## Ir3CoSi2 [No. 26], (110)-oriented surface, 3.5 Å thick
PBEsol+DMFT results
electronic heat capacity coefficient γ: 45.564 mJ/(mol K²)

## Cr2NiCu [No. 123]
PBEsol+DMFT results
electronic heat capacity coefficient γ: 16.692 mJ/(mol K²)

## VMo2 [No. 164]
PBEsol+DMFT results
electronic heat capacity coefficient γ: 4.470 mJ/(mol K²)

## HfV2Ga4 [No. 139]
PBEsol+DMFT results
electronic heat capacity coefficient γ: 6.342 mJ/(mol K²)

## Ta3Pd [Pm-3n]
PBEsol+DMFT results
electronic heat capacity coefficient γ: 7.860 mJ/(mol K²)

## ReVS2Se2 [No. 187], same cell size and shape as ZrVS2Se2
PBEsol+DMFT results
electronic heat capacity coefficient γ: 16.644 mJ/(mol K²)

## W8CoNi [P4/n], 2 + 2 superlattice
PBEsol+DMFT results
electronic heat capacity coefficient γ: 46.06 mJ/(mol K²)

## GdCoGa2 [Cmmm]
PBEsol+DMFT results
electronic heat capacity coefficient γ: 9.132 mJ/(mol K²)

## IrNiCu [No. 107], at 7.5 gigapascals
PBEsol+DMFT results
electronic heat capacity coefficient γ: 11.034 mJ/(mol K²)

## IrRhZnSn [F-43m]
PBEsol+DMFT results
electronic heat capacity coefficient γ: 5.832 mJ/(mol K²)

## Ru4FeIr4 [No. 139]
PBEsol+DMFT results
electronic heat capacity coefficient γ: 36.684 mJ/(mol K²)

## WNb3S7Te [No. 6]
PBEsol+DMFT results
electronic heat capacity coefficient γ: 17.88 mJ/(mol K²)

## CoPt2Ni4, (100) film, ≈8-Å-thick layer, indices in the ordered crystal's lattice basis
PBEsol+DMFT results
electronic heat capacity coefficient γ: 189.98 mJ/(mol K²)

## BaLa2Co [No. 160]
PBEsol+DMFT results
electronic heat capacity coefficient γ: 9.380 mJ/(mol K²)

## YTi2Ru3 [P4/mmm], (110) surface, 4.4 Å film
PBEsol+DMFT results
electronic heat capacity coefficient γ: 21.414 mJ/(mol K²)

## ZrTi2WN2 [Amm2], (010) surface, 3.5 Å film
PBEsol+DMFT results
electronic heat capacity coefficient γ: 15.156 mJ/(mol K²)

## Hf4V2CN [P-3m1]
PBEsol+DMFT results
electronic heat capacity coefficient γ: 51.184 mJ/(mol K²)

## La2CoAg [No. 11], +0.75% strain applied along the [010] axis
PBEsol+DMFT results
electronic heat capacity coefficient γ: 7.172 mJ/(mol K²)

## YRh3Sn2 [No. 183]
PBEsol+DMFT results
electronic heat capacity coefficient γ: 3.840 mJ/(mol K²)

## Co2NiPt2Cu [No. 139]
PBEsol+DMFT results
electronic heat capacity coefficient γ: 127.02 mJ/(mol K²)

## CoNiCu [P3m1]
PBEsol+DMFT results
electronic heat capacity coefficient γ: 48.81 mJ/(mol K²)

## FeCoSi [No. 62], at 5 gigapascals
PBEsol+DMFT results
electronic heat capacity coefficient γ: 16.533 mJ/(mol K²)

## VCrFe [No. 129]
PBEsol+DMFT results
electronic heat capacity coefficient γ: 23.388 mJ/(mol K²)

## ε-Fe
PBEsol+DMFT results
electronic heat capacity coefficient γ: 4.307 mJ/(mol K²)
experimental value: Fe (α, Im-3m): Sommerfeld coefficient = 5.02 mJ/(mol K²) (low-temperature heat capacity)

## NiAl2 [No. 11]
PBEsol+DMFT results
electronic heat capacity coefficient γ: 4.029 mJ/(mol K²)

## hcp Co [P63/mmc], +2% uniaxial strain along [1-100]
PBEsol+DMFT results
electronic heat capacity coefficient γ: 13.20 mJ/(mol K²)
experimental value: unstrained Co (hex, P63/mmc): Sommerfeld coefficient = 4.7 mJ/(mol K²)

## Ni3Te4 [No. 166]
PBEsol+DMFT results
electronic heat capacity coefficient γ: 14.140 mJ/(mol K²)

## Fe3Al2Pb [P-3m1]
PBEsol+DMFT results
electronic heat capacity coefficient γ: 36.786 mJ/(mol K²)

## layered LiMoO2 [No. 166], at 2 gigapascals
PBEsol+DMFT results
electronic heat capacity coefficient γ: 2.500 mJ/(mol K²)

## NbP2 [No. 12], +2.4% strain applied along the [010] axis
PBEsol+DMFT results
electronic heat capacity coefficient γ: 0.462 mJ/(mol K²)

## Fe2CrCSn [P4/mmm], -1% biaxial strain in the (001) plane
PBEsol+DMFT results
electronic heat capacity coefficient γ: 65.35 mJ/(mol K²)

## LaNi2P2 [No. 139]
PBEsol+DMFT results
electronic heat capacity coefficient γ: 4.845 mJ/(mol K²)
experimental value: Sommerfeld coefficient = 7.4 mJ/(mol K²) (at low temperatures, from the heat capacity, on a polycrystal)